C1 Cl3 F3 Ge1 (C2/m) (+1% [100] uniaxial strain) was studied in rVV10, where its mean atomic volume equals 21.2 Å3/atom.

Within r2SCAN with HSE06 band edges, a S_O center in Hg2P2O7·2H2O (P-1) (2i site at (0.16, 0.76, 0.02), in equilibrium with the host's decomposition products) (remark: further charges may be stable) is found to have a formation energy (charge +1, Fermi level at VBM) of 4.13 eV and a formation energy (charge 0, Fermi level at VBM) of 5.01 eV.

Free carriers (electrons) in reedmergnerite (NaSi3BO8) was studied in HSE06 + spin-orbit coupling, where its maximum PF/τ at room temperature equals 3.0 ×10¹⁰ W/(m K² s), its maximum PF/τ at 600 K equals 8.3 ×10¹⁰ W/(m K² s) and its maximum PF/τ at 900 K equals 15 ×10¹⁰ W/(m K² s).

Within DFT-r2SCAN, the (111) surface of LaRhSi (P213) (ending in La over Si) is found to have a vacuum work function of 3.72 eV.

Within DFT-r2SCAN, Ca2 Ho1 O6 Ta1 (P21/c) is found to have a m_h* (9° from c*) of 2.1 mₑ, a hole mass along the b-axis of 7.5 mₑ and an effective mass of holes at 9° to the a-axis of 9.8 mₑ.

In2 Mg7 Pd2 (Immm) was studied in DFT-r2SCAN, where its mean atoms-in-molecules (AIM) charge on Mg equals 1.40 e, its mean atoms-in-molecules (AIM) charge on Pd equals -3.34 e and its mean atoms-in-molecules (AIM) charge on In equals -1.57 e.

YAg (Pm-3m) was studied in DFT-r2SCAN, where its modulus of rigidity equals 30.5 GPa, its Young modulus equals 80.2 GPa, its Poisson's ratio σ equals 0.32, its mass density equals 6.86 g cm⁻³, its B equals 72.5 GPa and its universal anisotropy factor A_U equals 0.12. Experiment gives YAg (Pm-3m) a bulk modulus of 70.1 GPa (single crystal, from measured single-crystal elastic constants).

Within r2SCAN+U, NpSnCl6 (R-3) is found to have a width of the fully spin-polarized energy window below the VBM of 0.16 eV and an onset of opposite-spin states above the bottom of the conduction band of 0.82 eV.

Within r2SCAN+rVV10, C44H32O2P2 (C2) is found to have an E_form of -0.01 eV per atom.

The (041) surface of Sr3Pd2As3 (Cmcm) was studied in DFT-r2SCAN, where its γ_surf equals 0.74 J m⁻².

Ga4 Hg1 P4 Se1 (R3m) was studied in r2SCAN + spin-orbit coupling (remark: The undoped crystal's own electrons and holes change the coefficient by 10 μV/K or more up to 10¹⁸ per cm³ at 900 K, and the second set's often at heavier doping and lower temperature too. Those values hang on the gap, and on giving electrons and holes the same relaxation time. r2SCAN usually makes a gap too narrow. HSE06 gives these bands a gap of 1.53 eV), where its S_undoped(600 K) with DOS scattering equals -916 μV/K and its S_undoped(900 K) with DOS scattering equals -609 μV/K.

Nd1 S6 Sm3 (P21/m) was studied in r2SCAN+rVV10, where its electron effective mass m_e* along the b direction equals 0.44 mₑ, its electron m* at 2° relative to the a–b plane normal equals 0.92 mₑ and its electron effective mass in a direction tilted 2 degrees from the a axis equals 1.9 mₑ.

Mg2Al3Si5 (Pm) was studied in DFT-r2SCAN, where its mass density equals 2.38 g cm⁻³, its decomposition energy ΔE_d (compound minus competing phases) equals 129 meV per atom, its cohesive energy equals 3.69 eV per atom and its density of states at the Fermi energy equals 0.18 per eV per atom.

Pt2 Rh9 Ru1 (P4/mmm) was studied in DFT-r2SCAN, where its small-sphere absorption in water over the 400–700 nm range equals 6.6 μm²/μm³ and its small-sphere absorption in water over the 700–1350 nm range equals 1.4 μm²/μm³.

ordered Cs0.5K1.5ZnSe2 (Cm) was studied in DFT (LDA), where its mean atomic volume equals 29.0 Å3/atom.

An In_Sn center in Ba1 O3 Sn2 (C2/c) was studied in r2SCAN with HSE06 band edges, where its PL band width W(300 K) for electron capture by the 0 state equals 0.38 eV.